We ran r²SCAN on PtPdV₂ (No. 65) (remark: The state that began with all its spins parallel has lost its moments, and lies 57 meV per spin above this order in r2SCAN, which is far less than parallel spins do in the model. So its spins don't follow the model, and none of these values can be relied on) and found that its Néel temperature is 319 K, its TMF is 499 K, its Curie–Weiss temperature is -1280 K, its bandwidth of the spin-wave dispersion is 246 meV and its maximum spin-wave velocity is 82 km s⁻¹.
We ran r2SCAN+rVV10 on a hexagonal TaSi₂(101̄1)/tetragonal Ca₄As₂O(101) stack (remark: this method failed a lab check: work of separation) and found that its ideal work of separation (W_sep) is 1.82 J/m2.
When AuRb₈I₄Br₃ (No. 166) is calculated with r2SCAN+rVV10, the rubidium 4p occupation number per atom is 6.0, the centroid of the occupied Rb 4p PDOS (E_VBM = 0) is -9.66 eV, the gold 5d occupation number per atom is 10, the centroid of the occupied Au 5d PDOS (E_VBM = 0) is -0.95 eV, the iodine 5p occupation number per atom is 5.7 and the centroid of the occupied I 5p PDOS (E_VBM = 0) is -0.72 eV.
We ran HSE06 on paraelectric hexagonal yttrium manganite and found that its size of the largest magnetic moment inside any manganese atomic sphere is 3.24 μB. Experiment gives YMnO3 (hexagonal, P63cm) an ordered moment of 2.9 μB (for Mn, 30 K, neutron powder diffraction).
When interstitial V in Ba2VN3 (Cmce) is calculated with r2SCAN with HSE06 band edges (remark: further charges may be stable), the photoluminescence linewidth at 300 K for recombination of a valence-band hole with the defect in charge state +2 is 0.45 eV.
When PbCd5Se4Te2 (P3m1) is calculated with SG4, the mean atomic volume is 31.8 A^3/atom.
We ran r2SCAN+rVV10 on a cubic CoAl₂O₄(110)/cubic CdS(110) stack and found that its ideal work of separation (W_sep) is 1.14 J/m2, its shortest interfacial contact distance is 2.26 angstrom and its interface dipole (ID) is 0.31 eV.
When Rb2Li14Sn3O14 (Immm) is calculated with r²SCAN, the energy separation ΔE to the next valence band is 0.00 eV.